DFT results

At the r2SCAN+rVV10 level, monoclinic CsAuCl₄ (space group C2/c) shows a u_rms(Cs) along a at 298 K of 0.234 Å, a u_rms(Cs) along b at 298 K of 0.179 Å, a u_rms of Cs along c at 298 K of 0.201 Å, a u_rms(Au) along a at 298 K of 0.181 Å, a u_rms(Au) along b at 298 K of 0.155 Å and a u_rms of Au along c at 298 K of 0.157 Å.

According to HSE06, the (110) face of cubic RuPtP (space group F4̄3m) (thickness t = 7.8 Å) has a calculated band-gap energy of 0.00 eV.

According to r2SCAN, ZrSiSb (space group P4/nmm) has a mean imaginary part of the interband dielectric function from 800 to 2500 nm of 13.

According to r2SCAN, tetragonal Ti₅Se₄ (space group I4/m) has a dω_max/dP of 4.3 cm-1/GPa, a −d ln ω_max/d ln V of 0.77, a lowest Grüneisen parameter among modes from 50 cm-1 upward of -1.0 and a K_0 of 55 GPa.

According to r2SCAN + spin-orbit coupling, electron transport in orthorhombic PbSn₃Te₄ (space group Cmmm) (remark: The undoped crystal's own electrons and holes change the coefficient by 10 μV/K or more up to 10¹⁹ per cm³ at 300 K, up to 10¹⁹ at 600 K and up to 10²⁰ at 900 K, and the second set's often at heavier doping and lower temperature too. Those values, of which some even have their sign reversed, hang on the gap, and on giving electrons and holes the same relaxation time. r2SCAN usually makes a gap too narrow. HSE06 gives these bands a gap of 0.05 eV) has a Seebeck coefficient at 300 K and a carrier concentration of 1e+18 cm⁻³ of -16 uV/K, a Seebeck coefficient at 300 K and a carrier concentration of 1e+19 cm⁻³ of -120 uV/K, a Seebeck coefficient at 300 K and a carrier concentration of 1e+20 cm⁻³ of -77 uV/K and a Seebeck coefficient at 300 K and a carrier concentration of 1e+21 cm⁻³ of -49 uV/K.

According to r2SCAN+rVV10, tetragonal Ba₂Au₄SnBi₃ (space group P4̄m2) has a Ba-5d N(E_F) per eV per Ba atom of 0.27, an Au-5d N(E_F) per eV per Au atom of 0.095, a Sn-5s N(E_F) per eV per Sn atom of 0.030, a Sn-5p N(E_F) per eV per Sn atom of 0.41, a Bi-6s N(E_F) per eV per Bi atom of 0.015 and a Bi-6p N(E_F) per eV per Bi atom of 0.43.

At the r2SCAN level, tetragonal BeZnGe₂As₄ (space group I4̄) shows a V_zz at the Be nucleus of 0.023 ×10²¹ V/m², an EFG asymmetry parameter η at the Be site of 0.00, a Be NQCC (absolute value) of 0.029 MHz, a highest ν_NQR(Be) of 0.014 MHz, a V_zz at the Zn nucleus of -0.31 ×10²¹ V/m² and an EFG asymmetry parameter η at the Zn site of 0.00.

At the r2SCAN level, chalcostibite CuSbS₂ shows a lowest zone-centre optic mode frequency (negative when imaginary) of 35.13 cm^-1, an orientation-averaged phonon thermal conductivity at 300 K of 3.152 W/(m·K) and an isotropic average of the lattice thermal conductivity tensor at 300 K in the absence of isotopic disorder of 3.162 W/(m·K). Experiment gives it a thermal conductivity of 1.5 W/(m K) (300 K).